DFT results

formula	symmetry	system	theory	remark	result	measured
beta-N4Si3	-	shear strain of +1.12% between the [0001] and [11-20] directions	HSE06	without LO-TO splitting	highest optical phonon frequency at Γ 1078 cm^-1	unstrained N4Si3 (beta, P63/m): highest zone-centre phonon 1045 cm⁻¹ (ceramic, 300 K, micro-Raman)
monoclinic Gd2O6W	P2/c	T/K = 600	r2SCAN	-	percentage ratio of third-order to harmonic forces under classical thermal sampling 19; % of heat-carrying phonon scattering from 4ph processes 8; tunnelling contribution as a percentage of thermal conductivity 28	-
monoclinic AgAlSSe (010)	Cc	top layer AgSe, then Al	r2SCAN	-	change in distance of the outermost Se atoms from the slab midplane on relaxation 0.45 angstrom; change in distance of the outermost Ag atoms from the slab midplane on relaxation -0.58 angstrom	-
CuTe(001) (Pmmn)/Ta2N(10-10) (P-31m) interface	-	-	r2SCAN+rVV10	-	work of separation 1.81 J m⁻²; shortest distance across the interface 2.79 angstrom; work function of CuTe minus that of Ta2N 0.415 eV	-
tetragonal AlInP2	I-42d	neutral missing In atom (v_In), in the indium-rich limit	r2SCAN	-	formation energy E_f 4.8 eV	-
triclinic F12K6Tc	P-1	-	r2SCAN	-	NN Tc–F separation 1.86 angstrom; nearest-neighbour spacing d(F–F) 1.96 angstrom; NN K–F separation 2.45 angstrom	-
tetragonal O15Sr5Ti4Zr	P4/mmm	-	HSE06	-	computed E_g 3.3 eV	SrTi0.8Zr0.2O3 (alloy, Pm-3m): band gap 3.19 eV (nanostructure, UV-visible absorption onset)
orthorhombic La2O5Zn2	Pnma	missing O atom (v_O), Wyckoff position 8d at (0.21, 0.52, 0.29), chemical potential limit that minimizes the defect formation energy	r2SCAN with HSE06 band edges	further charges may be stable	formation energy in the +2 charge state with the Fermi level at the valence band maximum -2.26 eV; formation energy in the +1 charge state with the Fermi level at the valence band maximum -0.17 eV; formation energy in the 0 charge state with the Fermi level at the valence band maximum 1.92 eV	-
KNaNb2O6	R3	-	r2SCAN	-	max. k_t² 55.4 %; piezoelectric coefficient e_33 along the direction of its maximum 7.72 C m⁻²; maximum longitudinal piezoelectric voltage coefficient 107.6 mV m/N; hydrostatic piezoelectric charge coefficient 18.8 pC/N; minimum principal piezoelectric strain coefficient for a field along the polar axis 3.0 pC/N; max. thickness-shear k² 92.3 %	-
orthorhombic In4Pd4Y3	Immm	-	r2SCAN	-	D(E_F) 0.58 per eV per atom	-
hexagonal Ga2Gd3HgMg3	P-62m	-	r2SCAN	-	NN Mg–Ga separation 2.83 angstrom; NN Mg–Hg separation 2.89 angstrom; NN Gd–Ga separation 3.14 angstrom	-
tetragonal BaLu2O4	I41/amd	P at the O position (P_O), 1 out of 16	r2SCAN+D3(BJ)	-	total magnetic moment per cell 1 μB; maximum spin magnetic moment on a single atom 0.582 μB	-
orthorhombic CoMoNbTi (100)	Imm2	film thickness 8.0 Å	PBEsol	-	surface energy σ 2.8 J m⁻²	-
tetragonal Cu2GaHf2InPd2	P-4m2	neutral Hf antisite on the Cu site (Hf_Cu), 32-atom host supercell	r2SCAN+SOC	-	density of electronic states g(E) within roughly 0.4 eV on either side of the Fermi level 0.378 states/eV per atom	-
monoclinic Rh2Sc3Y2 (100)	C2/m	top layer Sc, then Sc and YRh	r2SCAN	-	work function φ 3.1 eV	-
Fe(100) (Im-3m)/HoNiSb(100) (F-43m) interface	-	-	r2SCAN+rVV10	-	shortest distance across the interface 2.38 angstrom; dipole-induced potential shift at the interface 0.27 eV	-
orthorhombic La3SSe2	Immm	-	r2SCAN+rVV10	-	selenium electric field gradient (V_zz) -0.93 ×10²¹ V/m²; Se-site field-gradient asymmetry parameter 0.35; sulfur electric field gradient (V_zz) 1.06 ×10²¹ V/m²; S-site field-gradient asymmetry parameter 0.13; magnitude of the S quadrupole coupling constant 1.78 MHz; maximum sulfur nuclear quadrupole resonance (NQR) frequency 0.891 MHz	-
amorphous O-Hf-Si (16.7 at.% Hf and 16.7 at.% Si, balance O)	-	Al in an interstitial position (Al_i), average over sites	HSE06	this method missed its lab check; a learned potential made the glass	vertical transition level (+2 → +3) relative to the valence band maximum 1.56 eV; vertical defect level below E_c, charge state +2 to +3 4.37 eV; vertical transition level (+1 → +2) relative to the valence band maximum 0.95 eV; vertical defect level below E_c, charge state +1 to +2 4.99 eV	-
RbB5O6(OH)4·2H2O	Aea2	-	r2SCAN	-	n (E ∥ a) 1.503; n (E ∥ b) 1.446; refractive index n_c (E ∥ c) 1.444	-
cubic BaCl2	Fm-3m	holes	HSE06 + spin-orbit coupling	-	Seebeck coefficient α for a doping density of 1e+18/cm³ at 900 K 885 μV/K; Seebeck coefficient α for a doping density of 1e+19/cm³ at 900 K 686 μV/K; Seebeck coefficient α for a doping density of 1e+20/cm³ at 900 K 488 μV/K; Seebeck coefficient α for a doping density of 1e+21/cm³ at 900 K 292 μV/K	-
2D heterostructure GaSe/MoSi2N4	-	-	r2SCAN+rVV10 with HSE06 band edges	this method failed a lab check: barrier for holes	valence band discontinuity ΔE_v (positive if higher in MoSi2N4) 0.334 eV	-
triclinic AmBaHfO6Sr	P-1	-	r2SCAN	-	n(Hf 5d) per atom summed over filled states 1.8; hafnium 5d band centre (filled states only, valence band top at zero) -4.04 eV; n(O 2p) per atom summed over filled states 5.0; oxygen 2p band centre (filled states only, valence band top at zero) -3.06 eV	-
rhombohedral Ge3Sc8SiTe4	R-3m	-	r2SCAN	-	mean Sc Bader volume 11.9 Å3; mean Ge Bader volume 32.2 Å3; mean Si Bader volume 32.1 Å3; mean Te Bader volume 37.2 Å3	-
CuMgSiO4	P42/m	-	r2SCAN+U	-	maximum local magnetic moment 0.70 μB; saturation magnetic polarisation J_s 0.13 T; ferromagnetic stabilization energy relative to the lowest competing magnetic order 1.4 meV per magnetic atom	-
tetragonal AgMnPd2	P4/mmm	-	r2SCAN	-	plasma frequency 6.02 eV; root mean square (RMS) electron velocity on the Fermi surface 8.94 ×10⁵ m/s; ρλ 13.0 ×10⁻¹⁶ Ω m²; ω_p,min 5.99 eV; maximum plasma frequency 6.08 eV; ρλ along the most favorable axis 12.9 ×10⁻¹⁶ Ω m²	-
monoclinic K2P2S6Tl2	C2/m	-	r2SCAN+rVV10	-	potassium electric field gradient (V_zz) 0.46 ×10²¹ V/m²; K-site field-gradient asymmetry parameter 0.55; magnitude of the K quadrupole coupling constant 0.673 MHz; maximum potassium nuclear quadrupole resonance (NQR) frequency 0.353 MHz; thallium electric field gradient (V_zz) 14.3 ×10²¹ V/m²; Tl-site field-gradient asymmetry parameter 0.77	-
tetragonal CsCu2F8Rb	I-4	-	r2SCAN	-	density-of-states mass of conduction electrons 3.5 mₑ; effective conduction band density of states (300 K) 1.6e+20 cm⁻³; energy difference between the first and second conduction bands 0.01 eV; effective hole mass 35 mₑ; effective hole mass for density of states calculations 37 mₑ; effective density of states in the valence band at 300 K 5.6e+21 cm⁻³	-
hexagonal Co17Yb2	P63/mmc	-	r2SCAN	-	nearest-neighbour spacing d(Co–Co) 2.29 angstrom; NN Yb–Co separation 2.87 angstrom	-
orthorhombic KLaO6Re2	Pmn21	-	HSE06	-	maximum local magnetic moment 1.28 μB; saturation magnetic polarisation J_s 0.00 T; ferromagnetic stabilization energy relative to the lowest competing magnetic order -411 meV per magnetic atom	-
tetragonal Rh4RuY5	P4/mmm	-	r2SCAN	-	orbital-resolved DOS at E_F for Y 4d (eV⁻¹ per Y atom) 0.27; orbital-resolved DOS at E_F for Ru 4d (eV⁻¹ per Ru atom) 0.28; orbital-resolved DOS at E_F for Rh 4d (eV⁻¹ per Rh atom) 0.30	-
tetragonal AsTaY	I4/mmm	-	HSEsol	-	computed E_g 0.0 eV	-
rhombohedral KO2Y	R-3m	-	r2SCAN shifted to the HSE06 gap	-	zero-frequency electronic refractive index 1.80; electronic part of the relative permittivity (ε_el) 3.23; real refractive index (589 nm) 1.82; birefringence in the long-wavelength limit 0.066; 589 nm birefringence 0.071; reciprocal dispersive power 43	-